Simulation summary

r2SCAN with HSE06 band edges run on PtS (P42/mmc), interstitial Cu finished: transition level above valence band (+1/0) = 1.63 eV, transition level below conduction band (+1/0) = 0.02 eV
DFT-r2SCAN run on KNaV₂O₆ (No. 15) finished: static dielectric constant = 7
PET-OMat-S+D3(BJ) (machine-learned potential) run on vacancy-ordered double perovskite Rb₂PdBr₆ (No. 225) finished: shear modulus (Hill average) = 8.22 GPa, Young's modulus (Hill average) = 21.29 GPa, Poisson's ratio (Hill average) = 0.295
DFT-HSE06 run on Sc₂Se₃ (No. 166) finished: calculated layer band gap = 2.30 eV
DFT-r2SCAN run on La₆WO₁₂ (No. 148), (11-20) face, La-terminated, with O beneath, from the bulk band edges finished: surface electron affinity = 0.3 eV
DFT-r2SCAN run on Ni4RhGa5 (P4/mmm) finished: interband ε2 (3 eV) = 9.1, interband ε2 (5 eV) = 9.8
DFT-r2SCAN run on BaLaScZrO₆ (No. 7) finished: volume = 14 Å³/atom
DFT-r2SCAN run on Ag₂SeO₃ (No. 14) (remark: without LO-TO splitting) finished: highest zone-center phonon frequency = 756 cm-1; vs lab value: highest zone-centre phonon = 757 cm⁻¹ (powder, Raman)
r2SCAN+rVV10 with HSE06 band edges run on ordered Bi₂Se₁.₅S₁.₅ (No. 26), Se-on-S antisite, site multiplicity 2, Wyckoff letter b, coordinates 0.5, 0.45, 0.27 (remark: further charges may be stable) finished: transition level above valence band (+2/0) = 0.37 eV, transition level below conduction band (+2/0) = 1.31 eV
DFT-r2SCAN run on V₃Cu₂ (No. 139) finished: unscreened plasma energy of free electrons = 3.26 eV, lowest plasmon = 15.02 eV, sunlight absorbed by an opaque piece = 40 %, daylight through a 10 nm film = 16 %, mean interband ε2 from 800 to 2500 nm = 43
DFT-r2SCAN run on Sc2O (I41/amd), O and Sc on each other's sites, charge: 0 (remark: ends as another defect, in which an exchanged atom lies far from the site that it was given) finished: energy to exchange two nearby atoms = 6.71 eV
r2SCAN+rVV10 run on K₂Se₅ (No. 19) finished: density = 3.87 g/cm³, energy above competing phases = 8 meV/atom, cohesive energy = 2.88 eV/atom
DFT-r2SCAN run on YSc₂Hf₃N₆ (No. 12) finished: shear modulus = 175 GPa, Young's modulus = 421 GPa, Poisson ratio = 0.20, density = 9.23 g/cm³, hydrostatic bulk modulus = 235 GPa, universal anisotropy index = 0.03
DFT-r2SCAN run on Ti₄TaRu₅ (No. 123) finished: bulk modulus = 237 GPa
DFT-HSE06 run on SrCaCuO₂F₂ (No. 63), in the unit cell of SrPbCuO₂F₂ finished: calculated band gap = 0.0 eV
DFT-PBEsol run on MgP₂O₆ (No. 12) finished: volume = 11 Å³/atom